Computed values

At the r2SCAN level, Pt₂Cd₂In intermetallic (space group P4/mbm) shows a formation energy of -0.39 eV/atom. At the PET-MAD-S 1.6 (machine-learned potential) level, AuCuIn₂ intermetallic (space group P3̄m1) shows a formation energy of -0.14 eV/atom. At the r2SCAN level, Pb₂GaTaO₆ (lead gallium tantalum oxide) (space group Fm3̄m) (no spin) shows a formation energy of -2.12 eV/atom. At the r2SCAN level, GdRh₅H₄ (gadolinium rhodium hydride) (space group P1) shows a formation energy of -0.23 eV/atom. At the r2SCAN level, Ba4ScWReO12 (space group R3m) shows a formation energy of -2.95 eV/atom. At the r²SCAN+rVV10 level, LuCo3B2 (space group P6/mmm) shows a formation energy of -0.46 eV/atom. According to r²SCAN+D4, GaCH3Cl2 (space group C2/m) has a formation energy of -0.66 eV/atom. At the r²SCAN+rVV10 level, SnB₂O₃F₂ (space group P31m) shows a formation energy of -2.57 eV/atom. According to LDA, ordered PbTe₀.₅Se₀.₅ (space group R3̄m) has a formation energy of -0.43 eV/atom. According to LDA, TaWCu2 (space group Fm-3m) (remark: doubtful: it includes the strain energy of another functional's geometry) has a formation energy of 0.39 eV/atom. At the HSE06 level, Mg₃P₂ (magnesium phosphide) (space group P3̄m1) shows a formation energy of -0.75 eV/atom. In the lab, Mg3P2 (Ia-3) shows a formation enthalpy of -464.6 kJ/mol (298 K, relative to white phosphorus). According to r2SCAN, B1 rubidium bromide has a formation energy of -1.99 eV/atom. When RbBr (Fm-3m) is measured, the formation enthalpy is -389.2 kJ/mol (298 K, thermochemical table).